Formula, Space group, System, experiment, Theory, Remark, Total magnetic moment per atom [μB per atom]
rhombohedral GeSb2Se4, "R3m, no. 160", -, -, r²SCAN+rVV10, -, 0.0
C15 ZrMo2, Fd-3m, -, -, HSE06+D3, -, 0.0
tetragonal GaCrGeO6, "P42nm, no. 102", -, -, r²SCAN+U, -, 0.1
orthorhombic Ti2Fe7, "Fmmm, no. 69", -, -, r²SCAN, doubtful, 1.5
MnSc2Se2S2, Cm, -, -, r²SCAN, -, 0.0
cubic perovskite SrFeO3, Pm-3m, -, "saturation moment per atom = 0.7 μB (in a saturating field, 4 K, pulsed-field magnetization along [111])", MS-PBEl, -, 0.7
rhombohedral Pb9As4S15, "R3m, no. 160", -, -, r²SCAN+rVV10, -, 0.0
orthorhombic RuF2Cl2, "Cmmm, no. 65", -, -, r²SCAN+rVV10, not the ground state, 0.4
rhombohedral CsCePo2, "R-3m, no. 166", -, -, r²SCAN+rVV10, -, 0.0
monoclinic Li2SnS3, "Cc, no. 9", -, -, r²SCAN+rVV10, -, 0.0
Pt3Ni2Au, P4/mmm, at 7.5 GPa, -, PBEsol+SOC, -, 0.3
SrPtHg3Te, Cmcm, -, -, r²SCAN, -, 0.0